Q: What does rev-vdW-DF2 give for defect chalcopyrite zinc selenogallate (space group I-4)?
A: The mean atomic volume is 24.2 Å³/atom.

Q: What does BEEF-vdW give for Ga3AlP3N (space group Pmm2)?
A: The mean atomic volume is 18.1 Å³/atom.

Task: estimate the r2SCAN result for Mg2Ir2Sn (space group Immm).
Answer: mean atomic volume 18.2 Å³/atom

Task: estimate the r2SCAN+U result for Ba2NiPtO6 (space group Fm-3m).
Answer: mean atomic volume 13.1 Å³/atom

Task: estimate the r2SCAN result for LaYGa2O6 (space group C2/c).
Answer: mean atomic volume 14.3 Å³/atom

Q: What does r2SCAN give for La12RuIr6 (space group R-3)?
A: The mean atomic volume is 30.4 Å³/atom.

Experimentally, HgZnC4N4S4 (I-4) has a volume of 19.51 Å³/atom (293 K, diffraction).
Task: estimate the optB88-vdW result for HgZnC4N4S4 (space group I-4) (remark: doubtful: it relaxed to a cell whose proportions differ from the given one's by over 8%).
Answer: mean atomic volume 18.9 Å³/atom

Q: What does r2SCAN give for LiHfAl6 (space group P4/mmm)?
A: The mean atomic volume is 16.4 Å³/atom.

Q: What does r2SCAN give for dirhodium trioxide (Rh2O3) (space group R-3c)?
A: The mean atomic volume is 10.6 Å³/atom.

When InBi (P4/nmm) is measured, the volume is 29.88 Å³/atom (diffraction).
Q: What does PBEsol give for InBi (space group P2/m) (P2/m order with 50% unlike pairs)?
A: The mean atomic volume is 29.1 Å³/atom.

Task: estimate the LDA result for Pb2SnS2Te (space group P3m1).
Answer: mean atomic volume 26.4 Å³/atom

Task: estimate the HSE06+D3(BJ) result for SnTeS4 (space group P2/m).
Answer: mean atomic volume 22.4 Å³/atom

Q: What does r2SCAN give for ZrTa2SnC2 (space group P-3m1)?
A: The mean atomic volume is 15.0 Å³/atom.

Q: What does r2SCAN give for IrInO4 (space group P21/c)?
A: The mean atomic volume is 11.7 Å³/atom.

Q: What does optPBE-vdW give for Sc2In2S (space group R-3m)?
A: The mean atomic volume is 23.1 Å³/atom.

Task: estimate the r2SCAN+rVV10 result for Cs3BaGe2Cl9 (space group P-3m1).
Answer: mean atomic volume 32.8 Å³/atom

Q: What does r2SCAN+U give for NiFeInO4 (space group P2_1/m)?
A: The mean atomic volume is 11.8 Å³/atom.

Q: What does r2SCAN+rVV10 give for La8GaSb5 (space group I-4)?
A: The mean atomic volume is 32.1 Å³/atom.

Task: estimate the MACE-MPA-0 (machine-learned potential) result for Sr2Ni3O5 (space group Immm).
Answer: mean atomic volume 12.9 Å³/atom

Q: What does HSE12s give for RuIr6Ni (space group P4/mmm)?
A: The mean atomic volume is 13.4 Å³/atom.

Q: What does LDA give for PtAg (space group P-6m2)?
A: The mean atomic volume is 15.2 Å³/atom.

Measurements on unstrained S (Fddd) find a volume of 25.52 Å³/atom (diffraction).
Q: What does PET-OMAD-S+D3(BJ) (machine-learned potential) give for S (space group P21/c) (-3.6% uniaxial strain along [001])?
A: The mean atomic volume is 21.6 Å³/atom.

Q: What does r2SCAN give for BaZrWN4 (space group I-4)?
A: The mean atomic volume is 20.9 Å³/atom.

Q: What does r2SCAN give for Ca2Rh12Ge7 (space group P-6)?
A: The mean atomic volume is 15.6 Å³/atom.